First-principles data

r2SCAN with HSE06 band edges run on monoclinic Cu3In2GaSe6 (C2) finished: p-type pinning level above the valence band edge = -0.18 eV, depth of the n-type pinning level below EC = 0.00 eV
r2SCAN run on tetragonal CaZn2Al2 (I4/mmm) finished: r2SCAN resistivity of a square wire of width 8 nm at room temperature = 20.7 uOhm cm
HSE06+D3(BJ) run on 1T-TaSe2 (P-3m1), +2% uniaxial strain along [1-100] finished: lowest ω_opt(Γ) (< 0 if imaginary) = 160.9 1/cm
MACE-MPA-0 (machine-learned potential) run on brannerite UTi2O6 finished: atomic volume = 12.8 A^3/atom [lab value: volume = 12.45 Å³/atom (diffraction)]
HSE06 run on rhombohedral ordered PbZr0.5Ti0.5O3 (R3m), Fe in an interstitial position (remark: further charges may be stable) finished: ZPL position for electron capture by a center of charge +3 = 1.99 eV, average phonon energy for electron capture in charge state +3 = 68 meV
r2SCAN+rVV10 run on rhombohedral CdIn4Sb4S (R3m) finished: DOS at EF with SOC = 0.00 per eV per atom
r2SCAN run on tetragonal CoNi2Pt (I4/mmm) finished: Js = 0.95 T, spin polarization at the Fermi level = -72 %
r2SCAN run on triclinic BaInAlSi (P-1) finished: magnetic moment = 0.00 μB per atom
r2SCAN+U run on monoclinic Li2CrCl4 (C2/m) finished: square root of the per-axis mean-square displacement (MSD) of Li at 0 K = 0.115 Å, square root of the per-axis mean-square displacement (MSD) of Cr at 0 K = 0.052 Å, square root of the per-axis mean-square displacement (MSD) of Cl at 0 K = 0.061 Å
LDA run on rhombohedral ZnIn4P4Se (R3m), +2.4% biaxial strain parallel to (0001) finished: electron effective mass m* = 0.03 m_e
HSE06 run on (01-12)-oriented dolomite CaMg(CO3)2 surface, terminated by C over O, from the bulk band edges finished: E_vac − E_CBM = 1.61 eV
r2SCAN run on jadarite (NaLiHSiB3O8) finished: electron effective mass m* = 0.61 m_e